HSE06 run on VOF2 (P1) finished: theoretical lowest direct bandgap = 3.06 eV
HSE06 run on β-Er(BH4)3 (remark: 4f levels left out) finished: theoretical lowest direct bandgap = 5.97 eV
HSE06 run on MgVO(PO4) (P-1) finished: theoretical lowest direct bandgap = 2.59 eV
HSE06 run on GaOF (Pmmn) finished: theoretical lowest direct bandgap = 5.08 eV, theoretical electronic band gap Eg with SOC included = 5.08 eV
HSE06 run on Fr2Ga3 (I4/mmm) finished: theoretical lowest direct bandgap = 0.36 eV, theoretical electronic band gap Eg with SOC included = 0.19 eV, theoretical direct gap Eg,dir with spin-orbit coupling included = 0.35 eV
r2SCAN run on La2MgTcO6 (C2/m) finished: theoretical lowest direct bandgap = 2.01 eV
HSE06 run on Te6O11Cl2 (Cmcm, #63) finished: theoretical lowest direct bandgap = 4.20 eV, theoretical electronic band gap Eg with SOC included = 4.03 eV
HSE06 run on Rb2SmYTe4 (P2/m, #10) (remark: 4f levels left out) finished: theoretical lowest direct bandgap = 1.94 eV, theoretical electronic band gap Eg with SOC included = 1.64 eV, theoretical direct gap Eg,dir with spin-orbit coupling included = 1.64 eV
HSE06 run on Ba3Sr3Bi2N2 (P63/mmc) finished: theoretical lowest direct bandgap = 1.31 eV
HSE06 run on C28H34CuN4O6 (P-1, #2) finished: theoretical lowest direct bandgap = 3.92 eV
HSE06 run on Ac3Cu2MnO9 (P-3m1, #164) finished: theoretical lowest direct bandgap = 1.12 eV, theoretical electronic band gap Eg with SOC included = 1.03 eV
HSE06 run on Rb2Sr2TeO6 (C2/m, #12) finished: theoretical lowest direct bandgap = 4.03 eV, theoretical electronic band gap Eg with SOC included = 3.97 eV, theoretical direct gap Eg,dir with spin-orbit coupling included = 4.03 eV
HSE06 run on NdP5 (P21/m, #11) (remark: 4f levels left out) finished: theoretical lowest direct bandgap = 1.43 eV
r2SCAN+rVV10 run on C6H10O5 (P21, #4) finished: theoretical lowest direct bandgap = 5.14 eV
HSE06 run on CsCdBr3 (cesium cadmium bromide) (Pnma, #62) finished: theoretical lowest direct bandgap = 4.21 eV [measured: CsCdBr3 (P63/mmc): optical gap 4.1 eV (experimental value quoted from earlier work)]
HSE06 run on Tl3ErSc2Te6 (C2/m, #12) (remark: 4f levels left out) finished: theoretical lowest direct bandgap = 1.16 eV